PBEsol predicts that ordered Ga0.5In0.5N [I-42d] has a lowest optical phonon at the zone centre (negative if imaginary) of 137.6 cm⁻¹, a mean linear thermal expansion coefficient at 300 K of 3.880 10⁻⁶/K, a mean Grüneisen parameter at 300 K of 0.788, a heat capacity at constant pressure at 300 K of 37.62 J/(mol K) and an entropy at 298.15 K of 39.58 J/(mol K).

PET-OMAD-S (machine-learned potential) gives w-BN [P63mc] an entropy at 298.15 K of 7.326 J/(mol K). Experimentally, BN (P63/mmc) has a standard entropy of 15 J/(mol K) (298.15 K, evaluated compilation).

r2SCAN+U, harmonic predicts that rutile CrO2 [P42/mnm] has a ratio of the lowest phonon gap's upper edge to its lower (1 if there is no gap) by r2SCAN+U of 1, a zero-point energy by r2SCAN+U of 78.2 meV per atom and a vibrational entropy at 298 K by r2SCAN+U of 40.5 J/(mol K). In the lab, it shows a standard entropy of 51.045 J/(mol K) (298 K).

PBEsol gives B3 MgTe a mean linear thermal expansion coefficient at 300 K of 3.802 10⁻⁶/K, a mean Grüneisen parameter at 300 K of 0.357, a heat capacity at constant pressure at 300 K of 47.02 J/(mol K) and an entropy at 298.15 K of 77.62 J/(mol K). As measured, MgTe (phase not stated) has a standard entropy of 74.5 J/(mol K) (298 K).

PBEsol, harmonic, at constant volume predicts that CsLaO2 [P63/mmc] has a harmonic heat capacity at 298 K by PBEsol of 91.2 J/(mol K).

PET-OMat, anharmonic (SCPH), on a structure that the potential relaxed and DFT didn't predicts that TlAgHgTeSe [Pnma] (temperature: 600) has a vibrational free energy at 600 K by SCPH in a learned potential of -308.2 meV per atom, a vibrational entropy at 600 K by SCPH in a learned potential of 372.0 J/(mol K) and an anharmonicity σ, without zero-point motion, at 600 K by SCPH in a learned potential of 0.61.

harmonic phonons (r2SCAN+U, with PBEsol+U's Born charges) predicts that Li2CrO2F [P-3m1] has a harmonic heat capacity at 298 K by r2SCAN+U of 113.4 J/(mol K).

PET-OMat, quasi-harmonic to first order, at constant pressure (on a structure that the potential relaxed and DFT didn't) gives LiCa2Al3 [P63/mmc] a heat capacity at constant pressure at 300 K by a learned potential of 145.2 J/(mol K).

r2SCAN, harmonic predicts that RbNaO [P4/nmm] has a ratio of the lowest phonon gap's upper edge to its lower (1 if there is no gap) by r2SCAN of 1, a zero-point energy by r2SCAN of 34.1 meV per atom and a vibrational entropy at 298 K by r2SCAN of 100.2 J/(mol K).

r2SCAN, harmonic predicts that layered LiRhO2 [R-3m] (element: Li) has a ratio of the lowest phonon gap's upper edge to its lower (1 if there is no gap) by r2SCAN of 1, a zero-point energy by r2SCAN of 66.8 meV per atom, a vibrational entropy at 298 K by r2SCAN of 68.4 J/(mol K), a mean frequency of Li's vibrations by r2SCAN of 271 cm⁻¹, a mean force constant of Li by r2SCAN of 33 N/m and a root-mean-square displacement of Li along one axis at 0 K by r2SCAN of 0.0991 Å.

a learned potential, harmonic, on a structure that the potential relaxed and DFT didn't predicts that Na3VSeS3 [Cc] has a ratio of the lowest phonon gap's upper edge to its lower (1 if there is no gap) by a learned potential of 1.47, a zero-point energy by a learned potential of 34.0 meV per atom and a vibrational entropy at 298 K by a learned potential of 272.8 J/(mol K).

PBEsol predicts that half-Heusler TiNiGe [F-43m] has a lowest optical phonon at the zone centre (negative if imaginary) of 245.9 cm⁻¹, a mean electronic relative permittivity of 21.69, a mean linear thermal expansion coefficient at 300 K of 7.989 10⁻⁶/K, a mean Grüneisen parameter at 300 K of 1.499, a heat capacity at constant pressure at 300 K of 68.31 J/(mol K) and an entropy at 298.15 K of 76.38 J/(mol K).

a learned potential, harmonic, on a structure that the potential relaxed and DFT didn't predicts that La2Si6O15 [R-3c] has a ratio of the lowest phonon gap's upper edge to its lower (1 if there is no gap) by a learned potential of 1.02, a zero-point energy by a learned potential of 95.0 meV per atom and a vibrational entropy at 298 K by a learned potential of 363 J/(mol K).

PBEsol gives α-Ta2C a lowest optical phonon at the zone centre (negative if imaginary) of 129.8 cm⁻¹, a mean linear thermal expansion coefficient at 300 K of 4.143 10⁻⁶/K, a thermal expansion coefficient across the c axis at 300 K of 4.301 10⁻⁶/K, a thermal expansion coefficient along the c axis at 300 K of 3.827 10⁻⁶/K, a mean Grüneisen parameter at 300 K of 1.401 and a heat capacity at constant pressure at 300 K of 59.79 J/(mol K). Measurements on Ta2C (P-3m1) find a linear thermal expansion coefficient of 7.8 10⁻⁶/K and a heat capacity of 60.95 J/(mol K) (298.15 K).

PBEsol, harmonic gives Ra2LaBiO6 [R-3] a ratio of the lowest phonon gap's upper edge to its lower (1 if there is no gap) by PBEsol of 1.28, a zero-point energy by PBEsol of 43.6 meV per atom and a vibrational entropy at 298 K by PBEsol of 311 J/(mol K).

PBE predicts that B2 RuAl has a mean linear thermal expansion coefficient at 300 K of 8.505 10⁻⁶/K, a mean Grüneisen parameter at 300 K of 1.856, a heat capacity at constant pressure at 300 K of 46.40 J/(mol K) and an entropy at 298.15 K of 52.84 J/(mol K).

r2SCAN, quasi-harmonic to first order, at constant pressure, with the electrons' part, if any predicts that Tm3ScNi8Sn4 [Pmm2] has a heat capacity at constant pressure at 300 K by r2SCAN of 395 J/(mol K).

PBEsol, harmonic, at constant volume gives La2YAl [Cmcm] a harmonic heat capacity at 298 K by PBEsol of 96.8 J/(mol K).

PBEsol with the coupling to phonons gives cubic LuH2 a Sommerfeld coefficient γ of 1.71 mJ/(mol K²). When LuH2 (Fm-3m) is measured, the Sommerfeld coefficient is 2.1 mJ/(mol K²) (with about 5% of lutetium metal in the powder, below 7 K, from the heat capacity, on cold-pressed powders).

PBEsol predicts that ordered ZnTe0.75Se0.25 [P-43m] has a mean linear thermal expansion coefficient at 300 K of 8.214 10⁻⁶/K, a mean Grüneisen parameter at 300 K of 0.878, a heat capacity at constant pressure at 300 K of 48.24 J/(mol K), an entropy at 298.15 K of 79.74 J/(mol K) and a birefringence (extraordinary less ordinary index) of 0.000.

PET-OMAD-S (machine-learned potential) predicts that Al3P2N [P3m1] has a lowest optical phonon at the zone centre (negative if imaginary) of 85.90 cm⁻¹, a mean linear thermal expansion coefficient at 300 K of 6.474 10⁻⁶/K, a thermal expansion coefficient across the c axis at 300 K of 11.97 10⁻⁶/K, a thermal expansion coefficient along the c axis at 300 K of -4.529 10⁻⁶/K, a mean Grüneisen parameter at 300 K of 0.968 and a heat capacity at constant pressure at 300 K of 119.70 J/(mol K).

PET-OMAD, quasi-harmonic to first order, at constant pressure (on a structure that the potential relaxed and DFT didn't) predicts that cubic Mg2Si has a heat capacity at constant pressure at 300 K by a learned potential of 69.0 J/(mol K). In the lab, it shows a heat capacity of 70.29 J/(mol K) (290 to 373 K, mean over 17-100 C).

PBEsol, harmonic gives antiperovskite SrPt3P (element: Sr) a ratio of the lowest phonon gap's upper edge to its lower (1 if there is no gap) by PBEsol of 1.54, a zero-point energy by PBEsol of 27.8 meV per atom, a vibrational entropy at 298 K by PBEsol of 196.5 J/(mol K), a harmonic heat capacity at 298 K by PBEsol of 117.5 J/(mol K), a mean frequency of Sr's vibrations by PBEsol of 130 cm⁻¹ and a root-mean-square displacement of Sr along one axis at 298 K by PBEsol of 0.088 Å.

PBEsol gives delafossite CuAlO2 [R-3m] (pressure: 6 GPa) a lowest optical phonon at the zone centre (negative if imaginary) of 150.3 cm⁻¹, a mean linear thermal expansion coefficient at 300 K of 5.665 10⁻⁶/K, a thermal expansion coefficient across the c axis at 300 K of 8.123 10⁻⁶/K, a thermal expansion coefficient along the c axis at 300 K of 0.749 10⁻⁶/K, a mean Grüneisen parameter at 300 K of 1.125 and a heat capacity at constant pressure at 300 K of 69.56 J/(mol K). Measurements on CuAlO2 (delafossite, R-3m) at ambient pressure find a linear thermal expansion coefficient of 11 10⁻⁶/K (along a), a linear thermal expansion coefficient of 11.2 10⁻⁶/K (along a, 298 to 1273 K) and a linear thermal expansion coefficient of 4.1 10⁻⁶/K (along c).

PET-OMAD, quasi-harmonic to first order, at constant pressure (on a structure that the potential relaxed and DFT didn't) predicts that MgAlHf2N4 [I-4m2] has a heat capacity at constant pressure at 300 K by a learned potential of 152.8 J/(mol K).

PBEsol predicts that GaBSb2 [P-4m2] has a lowest optical phonon at the zone centre (negative if imaginary) of 68.86 cm⁻¹, a mean linear thermal expansion coefficient at 300 K of 5.976 10⁻⁶/K, a thermal expansion coefficient across the c axis at 300 K of 5.280 10⁻⁶/K, a thermal expansion coefficient along the c axis at 300 K of 7.369 10⁻⁶/K, a mean Grüneisen parameter at 300 K of 0.817 and a heat capacity at constant pressure at 300 K of 87.80 J/(mol K).

self-consistent phonons (a learned potential corrected by r2SCAN, on DFT's structure as the potential relaxed it when warm) gives Cu3ScSe3 [R-3] a temperature from which it is stable by SCPH in a potential corrected to r2SCAN of 0.0 K, a static frequency of the softest mode that doubles the cell at 300 K by SCPH in a potential corrected to r2SCAN of 40 cm⁻¹, a static frequency of the lowest optical mode at Γ at 300 K by SCPH in a potential corrected to r2SCAN of 55 cm⁻¹, a lowest static frequency in the superlattice at 300 K by SCPH in a potential corrected to r2SCAN of 40 cm⁻¹, a vibrational entropy at 300 K by SCPH in a potential corrected to r2SCAN of 266.7 J/(mol K) and a vibrational free energy at 300 K by SCPH in a potential corrected to r2SCAN of -39.0 meV per atom.

PET-OMat, quasi-harmonic to first order, at constant pressure, on a structure that the potential relaxed and DFT didn't predicts that Th2MoC2 [C2/m] has a heat capacity at constant pressure at 300 K by a learned potential of 107.5 J/(mol K).

r2SCAN, harmonic predicts that Ba2ScSbO6 [Fm-3m] (element: Sb) has a ratio of the lowest phonon gap's upper edge to its lower (1 if there is no gap) by r2SCAN of 1.07, a zero-point energy by r2SCAN of 58.0 meV per atom, a vibrational entropy at 298 K by r2SCAN of 221 J/(mol K), a mean frequency of Sb's vibrations by r2SCAN of 247 cm⁻¹, a mean force constant of Sb by r2SCAN of 565 N/m and a root-mean-square displacement of Sb along one axis at 0 K by r2SCAN of 0.027 Å.

a learned potential, quasi-harmonic to first order, at constant pressure, on a structure that the potential relaxed and DFT didn't gives Co3RuAs12 [R-3] a heat capacity at constant pressure at 300 K by a learned potential of 368 J/(mol K).

PBEsol predicts that LuRu [Pm-3m] has a mean linear thermal expansion coefficient at 300 K of 9.057 10⁻⁶/K, a mean Grüneisen parameter at 300 K of 1.661, a heat capacity at constant pressure at 300 K of 50.32 J/(mol K) and an entropy at 298.15 K of 79.94 J/(mol K).

PET-OMAD-S (machine-learned potential) gives rock-salt SnTe [Fm-3m] a mean linear thermal expansion coefficient at 300 K of 16.86 10⁻⁶/K, a mean Grüneisen parameter at 300 K of 1.666, a heat capacity at constant pressure at 300 K of 50.44 J/(mol K) and an entropy at 298.15 K of 100.32 J/(mol K). Experimentally, SnTe (Fm-3m) has a linear thermal expansion coefficient of 20.8 10⁻⁶/K (300 K), a heat capacity of 12 cal/(mol K) (NaCl type, 300 K) and a standard entropy of 101.3 J/(mol K) (298 K).